Computed values

Q: What does HSE06 give for β-MoGe2 in I4/mmm?
A: The near-Fermi-level density of states (DOS, window half-width ≈ 0.2 eV) is 0.064 states/eV per atom.

Q: What does r2SCAN give for Rh3In2Al(001) surface in P2/m (remark: on (001), next to Rh)?
A: The activation barrier Ea for H2(ads) dissociation calculated with the r2SCAN functional is 0.04 eV, the transition-state energy ETS for dissociative adsorption of H2 (r²SCAN) is -0.11 eV and the adsorption energy ΔE_ads of H2 dissociated into neighboring fragments, calculated with r2SCAN is -0.18 eV.

Task: estimate the r2SCAN+rVV10 result for CuMnP2Se6 in C2.
Answer: logarithmic volume derivative of the magnetic moment 0.39 and bulk modulus 23.3 GPa

Q: What does r2SCAN+rVV10 give for LuBiSe3 in R3m?
A: The formation enthalpy is -1.23 eV per atom.

Task: estimate the r2SCAN result for NiSi64(111) surface in P-43m (outermost layer 16 Si, subsurface 16 Si and Ni, from the bulk band edges).
Answer: E_vac − E_CBM 4.42 eV

Q: What does r2SCAN with HSE06 band edges give for N on O's site in Lu2Si2O7 in C2/m (site 2c at 0 0 0.5)?
A: The zero-phonon line for electron capture in charge state 0 is 3.66 eV, the Franck–Condon shift for electron capture at charge 0 is 1.28 eV, the mean phonon energy Eph for capture of an electron by the 0 charge state is 84 meV, the lower bound on the HR factor for electron capture at charge 0 is 15.3 and the luminescence peak if a centre of charge 0 captures an electron radiatively is 2.38 eV.

Task: estimate the r2SCAN+rVV10 result for GaAl2Sb3 in Cc (at 600 K).
Answer: phonon frequency below which 50% of the heat is carried for a grain size of 100 nm 55 cm^-1 and phonon frequency below which 90% of the heat is carried for a grain size of 100 nm 109 cm^-1

Q: What does r2SCAN+rVV10 give for CsKTl2Cl4 in P2/m?
A: The energy spacing of the two uppermost valence bands is 0.62 eV.

Q: What does r2SCAN+rVV10 give for RbAgCu2I4 in I222?
A: The distance between the nearest copper and iodine atoms is 2.44 angstrom, the distance between the nearest silver and iodine atoms is 2.85 angstrom and the distance between the nearest rubidium and iodine atoms is 3.68 angstrom.

Task: estimate the HSE06 result for CuPtTaO6 in P42nm.
Answer: computed direct gap Eg^dir 1.52 eV and computed band gap in the presence of spin-orbit coupling 1.48 eV

Task: estimate the r2SCAN+rVV10 result for Zr3Te2I6(0001) surface in P-3m1.
Answer: work function Φ 4.38 eV

Task: estimate the r2SCAN result for Mn3Ta2S8 in Pbam.
Answer: magnetic moment at the Ta site -0.21 μ_B

Q: What does r2SCAN+rVV10 give for the (20-1) surface of Sn3Se4 in C2/m (ending in Se over Sn)?
A: The vertical relaxation of surface selenium (negative towards the centre of the slab) is -0.05 angstrom.

Q: What does r2SCAN+rVV10 give for a tetragonal BaTiO3 (210)/Li3As (10-10) junction?
A: The minimum distance across the interface d_min is 1.76 angstrom.

Task: estimate the r2SCAN+rVV10 with HSE06 band edges result for the Mg vacancy in Na14Mg2Te9 in P-3 (remark: further charges may be stable).
Answer: transition level ε(2-/1-) measured from the VBM 1.87 eV and transition level ε(2-/1-) measured down from the CBM 1.16 eV

Task: estimate the r2SCAN result for BaTe3O8 in C2/c.
Answer: O 2p orbital occupancy per atom 5.1 and normalized first moment of the occupied O 2p projected density of states about the VBM -2.37 eV

Q: What does vdW-DF3-opt2 give for BeAl6O10 in P21/c?
A: The formation enthalpy is -3.22 eV per atom.
Experiment gives BeAl6O10 (phase not stated) a formation enthalpy of -1344.9 kcal/mol (298 K).

Task: estimate the r2SCAN result for Sr3In4Sn2 in C2/m.
Answer: compression modulus 36 GPa

Task: estimate the r2SCAN+rVV10 result for As2P in Cm.
Answer: compression modulus 31 GPa

Task: estimate the r2SCAN result for Ca2Ni4Ge3Sb in P-4m2.
Answer: Ni 3d orbital occupancy per atom 8.9, DOS-weighted average of E − EF over occupied Ni 3d states -2.04 eV, Ge 4s orbital occupancy per atom 1.6, DOS-weighted average of E − EF over occupied Ge 4s states -8.95 eV, Ge 4p orbital occupancy per atom 3.3 and DOS-weighted average of E − EF over occupied Ge 4p states -3.31 eV

Q: What does r2SCAN+rVV10 give for CdZn3S4 in I-42m?
A: The theoretical density is 4.40 g/cm^3, the E_compound − E_competing phases is 10 meV/atom and the cohesive energy (E_coh) is 3.24 eV per atom.

Task: estimate the HSE06 result for hexagonal MnCoGe.
Answer: near-Fermi-level density of states (DOS, window half-width ≈ 0.2 eV) 0.296 states/eV per atom, spin polarization ratio near the Fermi energy -17.69 % and largest local magnetic moment (spin contribution) 3.972 μ_B
Measurements on MnCoGe (P63/mmc) find an ordered moment of 2.4 μB (hexagonal Ni2In-type, for Mn, NMR).

Task: estimate the r2SCAN result for V2Mn3Ge in Cmmm.
Answer: modulus of rigidity 76 GPa and Young's modulus 183 GPa

Task: estimate the r2SCAN result for CaAl3 in P63/mmc.
Answer: average net Bader charge per Ca atom 1.29 e and average net Bader charge per Al atom -0.43 e